First-principles data

formula; space group; method; bulk modulus [GPa]; experimental value
W2AlGeB2; Amm2; DFT-PBEsol; 237; -
layered LiCoO₂; R-3m, #166; optB86b-vdW, Reuss's bound, as under hydrostatic pressure; 150; bulk modulus 149 GPa (powder, high-pressure X-ray diffraction)
AuAs₂Te; P2/m, #10; DFT (r2SCAN); 71; -
La₈SbP₃Te₄; R-3m, #166; r2SCAN+rVV10; 66; -
Ni(VO)₂(PO₄)₂; P2₁/c, #14; r2SCAN+U; 101; -
ZnAc₂O₄; I4/mmm, #139; hybrid DFT (HSE06); 145; -
BaLaMg₂Rh; P4/mmm, #123; DFT (r2SCAN); 40; -
diopside (CaMgSi₂O₆); C2/c, #15; optB86b-vdW; 112; bulk modulus 114 GPa (diopside, 298 K, isothermal)
La2Ru2Ge2C; C2/m; DFT (r2SCAN); 98; -
Ba₄Zn₂O; P4/nmm, #129; DFT (r2SCAN); 10; -
Y2TiPd3Ga4; P-4m2; DFT (r2SCAN); 112; -
SrHfGeO5; C2/c; DFT (r2SCAN); 112; -